monoclinic ordered ZrVS3.5Se0.5 (space group No. 8), lattice fixed to that of Zr2Sn2S7Se
functional: DFT (r2SCAN)
magnetization M: 0.17 μB/atom

orthorhombic CaYZn3 (space group No. 63)
functional: DFT (r2SCAN)
Re(ε) at 633 nm: -12
Im(ε) at 633 nm: 9.9

monoclinic KMn5Cl12 (space group No. 11)
functional: hybrid DFT (HSE06)
calculated minimum direct band gap: 0.60 eV

rhombohedral Sc3Ag3CrSe8 (space group No. 166)
functional: hybrid DFT (HSE06)
electronic density of states near the Fermi level (within about 0.4 eV): 0.333 states/eV per atom
spin polarisation near the Fermi level: 9.99 %
maximum local spin moment: 3.150 μ_B

V2AlN (space group P63/mmc)
functional: DFT (r2SCAN)
Drude plasma frequency: 2.59 eV
rms band velocity at the Fermi level: 2.50 ×10⁵ m/s
ρ0 × λ: 20.1 ×10⁻¹⁶ Ω m²
lowest Drude plasma frequency: 1.57 eV
maximum plasma energy ħω_p: 2.97 eV
figure of merit ρλ along the optimal transport axis: 15.9 ×10⁻¹⁶ Ω m²

zircon-type hafnium silicate (space group No. 141), migration of the chlorine interstitial, charge state +1
functional: DFT (r2SCAN)
remark: The lowest form's or the saddle's largest moves, in the smaller cell and then in HSE06, add up to over 0.8 Å, so HSE06's value is less sure
ΔEm ([0 0 1] direction): 0.27 eV
three-dimensional diffusion barrier (upper limit): 0.72 eV

ScTiNi2Sn2 (space group P-4m2), spin-orbit: if heavy
functional: the bands' velocities (r2SCAN, with PBEsol's spin-orbit correction)
plasma frequency ωp (r²SCAN, with any spin-orbit correction): 2.60 eV

orthorhombic CuZnPtO4 (space group No. 74)
functional: r2SCAN+U
θCW: 3.7 K

orthorhombic RbSr2NbO5 (space group No. 71)
functional: hybrid DFT (HSE06)
calculated bandgap energy: 4.33 eV

trigonal Ca3Mn2Cu2As4 (space group No. 164)
functional: DFT (r2SCAN)
bulk modulus: 65 GPa

cubic Ba2ZnIrO6 (space group No. 225)
functional: DFT (r2SCAN)
energy offset ΔE to the next same-spin valence band: 0.28 eV

CaIn4 (space group Imma)
functional: DFT (r2SCAN)
cell volume per atom: 26.0 Å³ per atom

tetragonal Cu2TlAlS4 (space group No. 121)
functional: DFT-PBEsol
remark: without LO-TO splitting
highest phonon wavenumber at q = 0 (without LO–TO splitting): 450 cm^-1

Rb2PbTe3O12 (space group R-3m)
functional: DFT (r2SCAN)
ΔE_hull: 0.0 meV per atom
cohesive energy Ec: 3.80 eV per atom
ρ: 5.77 g/cm3
ΔEf with SOC: -1.258 eV per atom

tetragonal V8Zn(101) slab (space group No. 139), 3 V termination above V2Zn
functional: DFT (r2SCAN)
displacement of surface vanadium atoms away from the middle of the slab: -0.12 angstrom

tetragonal YScO2S (space group No. 99), at 300 kelvin
functional: DFT (r2SCAN)
lattice thermal conductivity along the a axis within a single 100 nm grain: 11 W/(m·K)
lattice thermal conductivity along the b axis within a single 100 nm grain: 11 W/(m·K)
c-axis lattice thermal conductivity of a single 100 nm grain: 4.5 W/(m·K)

rhombohedral Rh4GaGe3 (space group No. 146)
functional: DFT (r2SCAN)
Rh 4d projected DOS at the Fermi level (states/eV per Rh atom): 0.87
Ga 4s projected DOS at the Fermi level (states/eV per Ga atom): 0.048
Ga 4p projected DOS at the Fermi level (states/eV per Ga atom): 0.22
Ge 4s projected DOS at the Fermi level (states/eV per Ge atom): 0.069
Ge 4p projected DOS at the Fermi level (states/eV per Ge atom): 0.27

cubic SrTcO3 (space group No. 221)
functional: DFT (r2SCAN)
maximum local moment m_max: 1.46 μ_B
magnetization: 0.00 T
magnetic energy difference ΔE = E_other − EFM (lowest-energy other order): -440 meV per magnetic atom
expt.: SrTcO3 (perovskite, Pnma): ordered moment 1.9 μB (powder, for Tc, earlier experiment)

orthorhombic MgRhPt2 (space group No. 65)
functional: DFT (r2SCAN)
mean imaginary part of the interband dielectric function from 800 to 2500 nm: 43

orthorhombic Mg6AgZn5 (space group No. 65)
functional: DFT (r2SCAN)
Vzz(Ag): -0.50 ×10²¹ V/m²
EFG asymmetry parameter η at the Ag site: 0.88

trigonal ordered Mg0.25Cd0.75S0.75Se0.25 (space group No. 156), at a pressure of 2 GPa
functional: PET-MAD-S 1.6 (machine-learned potential)
lowest zone-center optical phonon frequency (negative if imaginary): 29.67 cm^-1

monoclinic CuAgN2C2O2 (space group No. 12)
functional: rVV10
E_form: 0.27 eV per atom

triclinic C7H5Cl2FN2O3 (space group No. 2)
functional: r2SCAN+rVV10 shifted to the HSE06 gap
refractive index n (λ → ∞): 1.76
electronic dielectric constant: 3.09
589 nm refractive index: 1.79
Δn (long-wavelength limit): 0.339
birefringence Δn at 589 nm: 0.379
reciprocal dispersive power: 28

trigonal LiMgAlF6 (space group No. 150)
functional: DFT (r2SCAN)
band gap pressure coefficient: 87.3 meV/GPa
calculated volume deformation potential of the band gap aV: -7.51 eV
calculated hydrostatic deformation potential of the lowest direct gap (dE/d ln V): -7.94 eV
bulk modulus: 86.1 GPa

RaMg2S3 (space group Immm)
functional: r2SCAN shifted to the HSE06 gap
refractive index n (λ → ∞): 2.14
electronic dielectric constant: 4.60
589 nm refractive index: 2.22
Δn (long-wavelength limit): 0.024
birefringence Δn at 589 nm: 0.030
reciprocal dispersive power: 22

hexagonal TiIrGe (space group No. 187)
functional: DFT (r2SCAN)
magnitude of the spin contribution to the titanium magnetic moment in the presence of SOC: 0.42 μ_B

rhombohedral zinc metasilicate (space group No. 161)
functional: rigid-ion Morse (force field)
shear modulus (VRH average): 75.00 GPa
E_Hill: 198.8 GPa
elastic constant C11: 406.5 GPa
elastic constant C12: 166.7 GPa
elastic constant C13: 73.42 GPa
elastic constant C33: 309.4 GPa

monoclinic Ag3Au8In (space group No. 10)
functional: DFT (r2SCAN)
Ag 4d projected DOS at the Fermi level (states/eV per Ag atom): 0.044
Au 5d projected DOS at the Fermi level (states/eV per Au atom): 0.082
In 5s projected DOS at the Fermi level (states/eV per In atom): 0.13
In 5p projected DOS at the Fermi level (states/eV per In atom): 0.45

orthorhombic RbKHI3 (space group No. 63)
functional: r2SCAN+rVV10
ΔE_hull: 60 meV per atom
cohesive energy Ec: 2.50 eV per atom
ρ: 3.41 g/cm3
ΔEf with SOC: -1.079 eV per atom

monoclinic LaMg3Ni2 (space group No. 12)
functional: DFT (r2SCAN)
Re(ε) at 633 nm: -6.8
Im(ε) at 633 nm: 20

MgTe0.889Se0.111 (space group No. 216), disordered solid solution
functional: r2SCAN+rVV10
mean nearest-neighbour Mg–Te distance: 2.78 angstrom
mean nearest-neighbour Mg–Se distance: 2.61 angstrom

monticellite (CaMgSiO4) (space group Pnma)
functional: DFT (r2SCAN)
cell volume per atom: 12.1 Å³ per atom
expt.: volume 12.24 Å³/atom (diffraction)